Calculated properties

copper diarsenate in C2/c, no. 15, at 300 K by r²SCAN → third-order anharmonic force in classically sampled thermal configurations as a percent of the harmonic force 16
Mg₄ZnO₅ in I4/m, no. 87 by LDA (remark: doubtful: it includes the strain energy of another functional's geometry) → E_form -2.8 eV/atom
SrPd2Ga in R-3m by r2SCAN+SOC → electronic DOS in a window of about ±0.2 eV centered on the Fermi energy 0.432 states/eV per atom, mean magnitude of the group velocity on the Fermi surface 6.566 10⁵ m/s
SrCu₂Au₄ in I4/mmm, no. 139 by r²SCAN → intraband plasma frequency 5.25 eV, rms Fermi velocity ⟨v_F²⟩^(1/2) 7.38 ×10⁵ m/s, ρ_0 × λ 14.3 ×10⁻¹⁶ Ω m², min. plasma freq. 4.89 eV, plasma frequency along the direction where it is highest 5.42 eV, ρλ along the most favorable axis 14.2 ×10⁻¹⁶ Ω m²
AuGeTe₄ in C2/m, no. 12 by r2SCAN+rVV10 → N(E_F) with SOC 0.48 per eV per atom
C4H12N4O6 in C2/c by r2SCAN+rVV10 → incompressibility 18 GPa
ScAlSi₂ in I4̄m2, no. 119 by r²SCAN → average net Bader charge per Sc atom 1.36 e, average net Bader charge per Al atom 1.22 e, average net Bader charge per Si atom -1.29 e
Sc (0001)/LiNbO₃ (112̄0) by r2SCAN+rVV10 with HSE06 band edges → n-type Schottky barrier height 0.61 eV
Mo on CdSe(000-1) by r²SCAN → interfacial energy 1.11 J m⁻²
CuNi2O4 in Fd-3m by r2SCAN+U → copper site moment -0.70 μB, nickel site moment 1.20 μB, oxygen site moment -0.19 μB
CoAlCl₆ in C2, no. 5 by HSE06 → calculated energy gap 3.4 eV
potassium ammonozincate in P1̄, no. 2, p-type conduction by HSE06 + SOC → Seebeck coefficient at 600 K and a carrier concentration of 1e+18 cm⁻³ 713 μV K⁻¹, Seebeck coefficient at 600 K and a carrier concentration of 1e+19 cm⁻³ 515 μV K⁻¹, Seebeck coefficient at 600 K and a carrier concentration of 1e+20 cm⁻³ 318 μV K⁻¹, Seebeck coefficient at 600 K and a carrier concentration of 1e+21 cm⁻³ 132 μV K⁻¹
C₇H₁₃FeNO₉ in P1̄, no. 2 by r2SCAN+U+rVV10 → modulus of rigidity (G) 12.4 GPa, Young's modulus (Y) 32.0 GPa, Poisson coefficient 0.30, crystal density 1.95 g cm⁻³, bulk modulus (K) 21.8 GPa, elastic anisotropy (universal index) 3.7
KSrPS₄ (100) surface in Pnma, no. 62, K-terminated, with S beneath, from the bulk band edges by r2SCAN+rVV10 → surface ionization potential 4.7 eV
strontium disulfide in I4/mcm, no. 140, F_S by r2SCAN with HSE06 band edges (remark: further charges may be stable) → 300 K emission peak width (FWHM) for capture of a CBM electron by the 0 charge state 0.45 eV
TaPd3Si5 in Imm2 by mBEEF → V/N 16 Å³ per atom
Hf3Ge2 in P4/mbm, La substituting for Hf (4-fold site), 1 in 18 by mBEEF (remark: doubtful: it includes the strain energy of another functional's geometry) → substitution energy 2.0 eV
Ti₄MnRu₃ in P4/mmm, no. 123 by r²SCAN → average imaginary part of the interband relative permittivity (800–2500 nm) 32
CsK₂RbAu₂P₂ in Pm, no. 6, +2% biaxial strain in the (001) plane by PBEsol → strain energy per atom 1.444 meV per atom, ⟨σ_∥⟩ (tension positive) 0.374 GPa
Fe₃B₄ in Immm, no. 71 by r²SCAN → unscreened Drude plasma energy 3.55 eV, minimum unscreened plasma energy over polarizations 1.78 eV, solar-weighted absorptance of an optically thick sample 48 %, daylight transmittance of a 10 nm film 27 %, width of the photon-energy range with hyperbolic dispersion 0.00 eV, average imaginary part of the interband relative permittivity (800–2500 nm) 29
PtPdTe₃S in P3m1, no. 156 by HSE06+D3(BJ) → E_form -0.4 eV/atom
L21 ZrNi₂Ga (110) surface, 10.7 Å film by HSE06 (remark: doubtful: it includes the strain energy of another functional's geometry) → surface energy 1.6 J m⁻²
ZnAg₃ in Pm3̄m, no. 221 by HSE06 → V/N 17 Å³ per atom
Cs₂RbAu₇ in Cmmm, no. 65 by r²SCAN → spectral width of the hyperbolic region 0.00 eV, CIELAB chroma C*_ab 12.5, L* 66, red–green coordinate a* 1, b* -12, lowest plasma energy ħω_p over all polarisations 2.44 eV
Cs₂Ba₂AsSb in P4mm, no. 99 by PBEsol0 → calculated energy gap 2.0 eV
SrCaF4 in R-3m by r2SCAN with HSE06 band edges (remark: only lower bounds) → p-type pinning level above the valence band edge 0.58 eV
CaP₇ in P2₁/c, no. 14, p-type conduction by r2SCAN + SOC (remark: The undoped crystal's own electrons and holes change the coefficient by 10 μV/K or more up to 10¹⁸ per cm³ at 900 K, and the second set's often at heavier doping and lower temperature too. Those values hang on the gap, and on giving electrons and holes the same relaxation time. r2SCAN usually makes a gap too narrow. HSE06 gives these bands a gap of 1.62 eV) → Seebeck coefficient at 600 K and a carrier concentration of 1e+18 cm⁻³ 664 μV K⁻¹, Seebeck coefficient at 600 K and a carrier concentration of 1e+19 cm⁻³ 466 μV K⁻¹, Seebeck coefficient at 600 K and a carrier concentration of 1e+20 cm⁻³ 271 μV K⁻¹, Seebeck coefficient at 600 K and a carrier concentration of 1e+21 cm⁻³ 97 μV K⁻¹
β-cristobalite silicon(IV) oxide in I4̄2d, no. 122, +4.5% shear strain between [100] and [001] by GLLB-SC → calculated smallest direct gap 10.19 eV [experiment: unstrained SiO2 (P42/mnm): optical gap = 8.75 eV (single crystal, 290 K, optical absorption threshold)]
CsNiCl3-type cesium cadmium tribromide, Csᵢ, in the growth that favours it most by r2SCAN+rVV10 with HSE06 band edges (remark: further charges may be stable) → formation energy with the Fermi level at midgap 1.76 eV
RbNp₂Cl₁₁ in Ibam, no. 72 by r2SCAN+U → calculated energy gap 1.3 eV
C₈H₂₀I₄N₂Pb in P2₁/c, no. 14 by r2SCAN+rVV10 → energy above the convex hull 108 meV per atom, cohesive energy per atom 3.86 eV/atom, crystal density 3.04 g cm⁻³, spin-orbit-corrected formation energy per atom -0.228 eV/atom
Au3PSe4 in Pmn21 by PBEsol → calculated energy gap 0.0 eV